Formula, Symmetry, Case, Theory, Result, lab value
NbAgO3, Pbcm, -, GGA-PBEsol, length of lattice vector b 5.605 Å; lattice parameter c 15.513 Å, "a = 5.546, b = 5.603, c = 15.636 Å (292 K, diffraction, on the paper's own axes)"
PtNO2F6, Cmmm, at 1 GPa, r²SCAN+D3(BJ), length of lattice vector b 6.839 Å; lattice parameter c 5.505 Å; crystallographic density Dx 4.828 g/cm³; mean nearest-neighbor separation 1.659 Å; minimum first-shell distance around F 1.883 Å; maximum distance from F to its first-shell neighbors 1.900 Å, -